| compound | cell volume [Å³], experimental |
|---|---|
| Fe3C (Pnma, 16 atoms per cell, 120 K, diffraction) | 155 |
| C2H6AlBr3Te (Pbcm, 52 atoms per cell, single crystal, 100 K, single-crystal X-ray diffraction) | 943 |